First-principles data

K₂CdSn₄ (I4̄2m, no. 121) by HSE06 => theoretical band gap 1.02 eV
YOTeI (P4/nmm) by r²SCAN+rVV10 => energy of formation -2.25 eV per atom
rock-salt NbC by PBE => volume 11.2 Å³ per atom [lab value: volume 11.16 Å³/atom (diffraction)]
rock-salt TaC (Fm3̄m, no. 225), 16 GPa by CHGNet 0.3.0 (machine-learned potential) => volume 10.7 Å³ per atom [lab value: TaC (Fm-3m) at ambient pressure: volume 11.04 Å³/atom (diffraction)]
L12 AuCu₃, 8 GPa by vdW-DF2 (remark: doubtful) => mean Fermi velocity 9.124 10⁵ m/s
Ti₄O₇ (C2/m, no. 12) by r²SCAN+rVV10 => density 4.32 g/cm³, cohesive energy 6.88 eV/atom, states at Fermi level 0.295 per eV per atom [lab value: Ti4O7 (room-temperature triclinic, P-1): density 4.32 g/cm³ (298 K, X-ray density); Ti4O7 (triclinic, P-1): cohesive energy 6.5843 eV per atom (0 K)]
LiLuMgTe₃ (R3m, no. 160) by r²SCAN+rVV10 => density 5.56 g/cm³, energy above competing phases 33 meV/atom, cohesive energy 3.87 eV/atom
TiNiP (Pnma, no. 62) by PBEsol => net moment 0.00 μB per atom
CaTiN₂ (I4̄2d, no. 122) by TPSS => theoretical band gap 2.73 eV
CsK₄Cl₅ (C2/m, no. 12) by r²SCAN+rVV10 => net moment 0.00 μB per atom
Sr2ZnUO6 (P21/c) by r2SCAN => energy of formation -3.01 eV per atom
LiZnP (F-43m), at 4 GPa by PET-OMat-S (machine-learned potential) => mean lattice thermal conductivity at 300 K 12.75 W/(m K), mean lattice thermal conductivity at 300 K with a single isotope of each element 13.20 W/(m K)
NiPS (P2₁3, no. 198) by PBE => energy of formation -0.38 eV per atom
Pd₂CuIn (P6̄m2, no. 187), in the unit cell of Ag₂CuIn by r2SCAN => resistivity times mean free path, ρλ (along c) 12.23 10⁻¹⁶ Ω m²
Sb2SSeTe (R3m), sheet, 2 layers by MACE-MPA-0+D3(BJ) (machine-learned potential) => cleavage energy 0.42 J/m²
LiCoCrO₃(PO₄) (P1, no. 1) by r²SCAN+U => volume 13.6 Å³ per atom